Simulation summary

Experiment gives Mg2GeO4 (Fd-3m) a volume of 10.01 Å³/atom (diffraction). At the r2SCAN+D3(BJ) level, Mg2GeO4 (P-3m1) shows a mean atomic volume of 10.8 Å³/atom. According to DFT (r2SCAN), Cm2ReO5 (I4/m) has an enthalpy of formation of -2.89 eV/atom. Experiment gives Pd1.5Te2 (alloy) a superconducting temperature of 2.21 K. At the DFT (r2SCAN) level, Pd3Te4 (Fd-3m) shows a dimensionless electron–phonon coupling (EPC) strength λ of 0.45, a proportion of the total e-ph coupling strength λ carried by the three lowest-lying branches of 19 %, a superconducting transition temperature of 0.39 K, a superconducting Tc from anisotropic theory of 0.43 K, a McMillan Tc of 0.47 K and a Tc^AD of 0.47 K. According to DFT (r2SCAN), SrCuInP2 (C2/m) has a modulus of elasticity in shear of 18.0 GPa, an elastic modulus of 47.8 GPa, a Poisson's ratio σ of 0.32, a density ρ of 4.50 g/cm3, a bulk modulus B of 41.4 GPa and a universal anisotropy of 3.2. In the lab, unstrained AgAlSe2 (chalcopyrite, I-42d) shows a refractive index of 2.47. According to HSE03, chalcopyrite AgAlSe2 (uniaxially strained by -1% along [001]) has a photon energy at which the absorption coefficient reaches 10 μm⁻¹ of 3.604 eV, an optical reflectance for 589 nm light of 20.51 %, an index of refraction n for 589 nm light of 2.655, a k (589 nm) of 0.009, an index of refraction n for 193 nm light of 2.368 and a k (193 nm) of 1.480. When TaB (Cmcm) is measured, the superconducting temperature is 4 K. According to DFT (r2SCAN), CrB-type TaB has a dimensionless electron–phonon coupling (EPC) strength λ of 0.25, a proportion of the total e-ph coupling strength λ carried by the three lowest-lying branches of 34 %, a superconducting transition temperature of 0.00 K, a superconducting Tc from anisotropic theory of 0.00 K, an electronic heat capacity coefficient renormalised by electron-phonon coupling of 1.2 mJ/(K² mol of formula units) and a Fermi-level density of states g(EF) summed over spin of 0.20 per eV per atom. According to r2SCAN+rVV10, CaIn4SnSe8 (R3m) has a total DOS at the Fermi energy calculated with SOC of 0.27 per eV per atom. According to DFT (r2SCAN), Co5PdPt2 (I4/mmm) has an interband contribution to ε2 at 0.5 eV of 72, an interband contribution to ε2 at 0.75 eV of 54, an interband contribution to ε2 at 1 eV of 37, an interband contribution to ε2 at 1.25 eV of 28, an interband contribution to ε2 at 1.5 eV of 29 and an interband contribution to ε2 at 2 eV of 27. At the r2SCAN+rVV10 level, amorphous SiBAlOxNy (Si:B:Al = 60:32:8, O:N = 50:50) (remark: a learned potential made the glass) shows a longitudinal sound speed cL of 8.03 km/s and a transverse sound velocity of 4.60 km/s. According to r2SCAN+rVV10 with HSE06 band edges, a Mg-on-Zn antisite defect in MgZnTe2 (P-4m2) (growth conditions most conducive to defect formation) has a midgap formation energy of -0.05 eV. According to r2SCAN+rVV10, Na3LiHf2Te6 (C2/m) has an average QTAIM charge of Na of 0.85 e, an average QTAIM charge of Li of 0.90 e, an average QTAIM charge of Hf of 1.91 e and an average QTAIM charge of Te of -1.21 e. According to DFT (r2SCAN), Ca3BCNCl2 (Pnma) has a Frohlich constant for electrons of 2.13, an electron polaron binding energy Ep of 106 meV, an electron polaron effective mass of 1.0 m_e, a Fröhlich α (holes) of 4.06 and a hole-polaron binding energy Eb of 205 meV. According to DFT (r2SCAN), Ba5Au2O8 (I4/mmm) has an in-plane (ab) electron effective mass of 0.47 m_e and a me* along c of 1.4 m_e. According to hybrid DFT (HSE06), a Sb vacancy in Ca2Sb2S5 (P2_1/c) (Wyckoff position 4e at (0.12, 0.74, 0.57)) has a transition level ε(+1/-1) measured from the VBM of 0.84 eV, a transition level ε(+1/-1) measured down from the CBM of 1.30 eV, a transition level ε(-1/-2) measured from the VBM of 1.18 eV, a transition level ε(-1/-2) measured down from the CBM of 0.96 eV, a transition level ε(-2/-3) measured from the VBM of 1.38 eV and a transition level ε(-2/-3) measured down from the CBM of 0.76 eV. In experiments on EuF2 (Fm-3m), the bulk modulus is 64.4 GPa (fluorite, 300 K, adiabatic, ultrasonic pulse). According to vdW-DF2, cubic EuF2 has a bulk modulus B of 67 GPa. At the r2SCAN+rVV10 level, the BAs (110) (F-43m)/BaTiO3 (110) (P4mm) interface shows a work of separation W_sep of 1.47 J m-2, a shortest nearest-neighbour distance across the interface of 1.42 angstrom and an interfacial dipole of 1.41 eV. According to r2SCAN+rVV10, the Ni3Se2 (10-11) (R32)/AlAs (110) (F-43m) interface has a shortest nearest-neighbour distance across the interface of 2.34 angstrom and an interfacial dipole of 0.23 eV. In experiments on MnWO4 (P2/c), the highest zone-centre phonon is 885 cm⁻¹ (wolframite, highest Raman-active mode (Ag); infrared modes not listed, Raman spectroscopy). At the PBE0 level, hübnerite (MnWO4) (remark: without LO-TO splitting) shows a highest-frequency Γ mode without LO–TO splitting of 906 cm⁻¹. According to DFT (r2SCAN), the (112) surface plane of SrIr2GaSi (P4/nmm) (top layer Si, then Ir) has a surface formation energy of 1.30 J m-2. At the DFT (r2SCAN) level, PaPSe (I4/mmm) shows a Vzz at the P nucleus of 9.51 ×10²¹ V/m², an EFG asymmetry parameter η at the P site of 0.94, a Vzz at the Se nucleus of -3.66 ×10²¹ V/m² and an EFG asymmetry parameter η at the Se site of 0.01. According to PET-OMat-S (machine-learned potential), AgAu2PSe4 (I222) (pressure: 1.5 GPa) has a lowest optical-branch frequency at the BZ center (negative for an imaginary mode) of -39.99 cm⁻¹. According to DFT (r2SCAN), CoPdPt2 (P4/mmm) has an elastic modulus c11 of 426 GPa, an elastic modulus c12 of 108 GPa, an elastic modulus c13 of 172 GPa, an elastic modulus c33 of 300 GPa, an elastic modulus c44 of 100 GPa and an elastic modulus c66 of 51.1 GPa. According to r2SCAN+U, Ra2Fe(HP2O7)(P2O7) (P1) has a net magnetic moment μ of 0.00 Bohr magnetons per atom. According to DFT (r2SCAN), Re4Ge7 (P-4c2) has an average QTAIM atomic volume of Re of 16.9 Å³ and an average QTAIM atomic volume of Ge of 14.3 Å³.